DFT results

compound & space group & theory & B$_0$ [GPa] & lab value \\
\hline
Cu5Zn2Ga & I4/mmm & DFT-r2SCAN & 141 & - \\
triclinic Mg$_2$CrWO$_6$ & P1 & r2SCAN+U & 196 & - \\
orthorhombic vanadium dioxide (VO$_2$) & Pmma & r2SCAN+U & 236 & VO2 (monoclinic M1, P21/c): bulk modulus 194 GPa (single crystal, 300 K, single-crystal XRD equation of state) \\
Sr2In6Pb & P-3m1 & MACE-MPA-0 (machine-learned potential) & 29 & - \\